First-principles data

tetragonal FLaO
functional: DD-RSH-CAM with spin-orbit coupling
calculated DD-RSH-CAM Eg(min. direct) − Eg(fundamental): 0.16 eV

Ga4RhSr (space group Pmma, no. 51)
functional: r2SCAN meta-GGA
ρ × λ (worst axis): 28.9 ×10⁻¹⁶ Ω m²

CaPPt (space group Pmc2_1, no. 26)
functional: HSE06 + spin-orbit coupling
undoped electrical conductivity over relaxation time along the a axis at room temperature: 2.0 ×10¹⁸ per Ω m s
undoped electrical conductivity over relaxation time along the a axis at 600 K: 4.6 ×10¹⁸ per Ω m s
undoped electrical conductivity over relaxation time along the a axis at 900 K: 8.1 ×10¹⁸ per Ω m s
σb/τ (undoped, 300 K): 2.0 ×10¹⁸ per Ω m s
σb/τ (undoped, 600 K): 4.4 ×10¹⁸ per Ω m s
σb/τ (undoped, 900 K): 6.7 ×10¹⁸ per Ω m s

HfOS(221) slab (space group P2_13, no. 198)
functional: r2SCAN meta-GGA
specific surface energy: 1.0 J/m^2

Re2OF8 (space group C2/m)
functional: r²SCAN+rVV10
volume: 14 A^3/atom

C8H7N3 (space group P2_1/c, no. 14)
functional: r²SCAN+rVV10
⟨q_Bader⟩(C): 0.24 e
⟨q_Bader⟩(H): 0.14 e
⟨q_Bader⟩(N): -0.96 e

CoCs2F6(331) slab (space group Fm-3m, no. 225), terminated by 2 F over Cs
functional: r²SCAN+U
sphere-integrated magnetic moment of the topmost cobalt atoms: 0.91 Bohr magnetons

N5Sc3Y2 (space group Immm, no. 71)
functional: HSE06 hybrid DFT
calculated VBM–CBM gap: 0.9 eV

alpha-FSY, Eu at the Y position, at the chemical potential limit most favorable to the defect
functional: r²SCAN with HSE06 band edges
defect formation energy E^f for a mid-gap Fermi level: 0.36 eV

Be2CsF8V (space group R-3, no. 148)
functional: r²SCAN+U
EFG tensor eigenvalue Vzz for Cs: 9.75 ×10²¹ V/m²
EFG asymmetry parameter η at the Cs site: 0.00
magnitude of CQ(Cs): 0.808 MHz
highest nuclear quadrupole resonance frequency of cesium: 0.173 MHz
EFG tensor eigenvalue Vzz for Be: -0.39 ×10²¹ V/m²
EFG asymmetry parameter η at the Be site: 0.00

Fe2AlB2 (space group Cmmm), neutral Fe vacancy, Fe-rich
functional: r2SCAN meta-GGA
formation energy of the unrelaxed defect: 1.78 eV
Δμ_tot: -3.8 Bohr magnetons

L12 Fe3Ga(311) slab, thickness t = 6.5 Å
functional: HSE06 hybrid DFT
net magnetization: 2.1 μB/atom

In4N3P (space group Cm, no. 8)
functional: HSE06 hybrid DFT
calculated VBM–CBM gap: 0.2 eV

austinite (AsCaHO5Zn)
functional: r2SCAN meta-GGA
largest electro-optic tensor element rij: 0.07 pm/V
largest EO figure of merit n³r: 0.43 pm/V
maximum electro-optic figure of merit n³r/ε (ε along the field): 0.04 pm/V

BaZnO2 (space group Cmcm)
functional: r2SCAN meta-GGA
EFG tensor eigenvalue Vzz for Ba: 4.97 ×10²¹ V/m²
EFG asymmetry parameter η at the Ba site: 0.78
magnitude of CQ(Ba): 28.4 MHz
highest nuclear quadrupole resonance frequency of barium: 15.6 MHz
EFG tensor eigenvalue Vzz for Zn: -1.73 ×10²¹ V/m²
EFG asymmetry parameter η at the Zn site: 0.48

amorphous HfO2-SiO2 (molar ratio 93:7)
functional: r²SCAN+rVV10
remark: a learned potential made the glass
mass density ρm: 8.91 g/cm^3

AuNi4Sc (space group F-43m, no. 216)
functional: SevenNet-0 (machine-learned potential)
lowest zone-center optical phonon frequency (negative if imaginary): 79.22 cm^-1

CaCoO3 (space group P2_1/m, no. 11)
functional: r²SCAN+U
shortest Co–O bond length: 1.86 Å
shortest Ca–O bond length: 2.31 Å

Ge3RhSr(001) slab (space group I4mm, no. 107), terminated by half a layer of Sr over Ge
functional: r2SCAN meta-GGA
E_vac − EF: 2.6 eV

R-3 BiI3(01-12) on I4mm BaSrTi2O6(110) [perovskite (100)]
functional: r²SCAN+rVV10
work of separation (WoS): 0.62 J/m^2
minimum distance across the interface d_min: 2.37 Å
interface dipole Δ: 1.06 eV

InN6Sc2Y3 (space group P-3m1, no. 164), neutral Y vacancy (site 1 of 2), simulation box of 48 atoms
functional: OFR2
remark: doubtful: the moment doesn't fit the electron count, so bands are partly filled on this k-mesh
total magnetic moment per cell: 1.956 Bohr magnetons
max. atomic spin moment ms: 0.219 Bohr magnetons

Al3Au8Cu2 (space group Cmmm, no. 65)
functional: r2SCAN meta-GGA
average Bader volume per Cu atom: 11.4 Å³
average Bader volume per Au atom: 22.7 Å³
average Bader volume per Al atom: 6.0 Å³

Hf2GeAsS4 (space group P-3m1)
functional: HSE06 hybrid DFT
volume: 26 A^3/atom

Pd2Au5In (space group Pbam)
functional: r2SCAN meta-GGA
abs. cross section per particle volume (small sphere in water, 400–700 nm): 23 μm²/μm³
abs. cross section per particle volume (small sphere in water, 700–1350 nm): 3.5 μm²/μm³

BaFeO6Se (space group C2, no. 5), 90° spiral spin structure
functional: HSE06 hybrid DFT
calculated VBM–CBM gap: 3.4 eV

LaAgTiO4 (space group P4/nmm)
functional: r2SCAN meta-GGA
⟨q_Bader⟩(Ag): 0.67 e
⟨q_Bader⟩(La): 2.12 e
⟨q_Bader⟩(Ti): 2.28 e
⟨q_Bader⟩(O): -1.27 e

zavaritskite (BiFO)
functional: r2SCAN meta-GGA
volume: 15 A^3/atom
experiment: volume 14.57 Å³/atom (diffraction)

Ba2MnTeO6 (space group P4/mmm), P4/mmm order with 67% unlike pairs
functional: r2SCAN meta-GGA
calculated VBM–CBM gap: 0.0 eV

In2P4SnZn (space group I-42m, no. 121), neutral P vacancy, P-rich
functional: r2SCAN meta-GGA
defect formation energy: 2.3 eV

Co2MnPd (space group P3m1, no. 156)
functional: r2SCAN meta-GGA
enthalpy of formation: 0.0 eV/atom

OSeTe (space group P2_1/m, no. 11), electron carriers
functional: HSE06 + spin-orbit coupling
max. power factor/τ (Seebeck magnitude ≥ 100 μV/K, T = 300 K): 9.8 ×10¹⁰ W/(m K² s)
max. power factor/τ (Seebeck magnitude ≥ 100 μV/K, T = 600 K): 32 ×10¹⁰ W/(m K² s)

F6K2NaY (space group Fm-3m, no. 225)
functional: r2SCAN meta-GGA
calculated VBM–CBM gap: 7.3 eV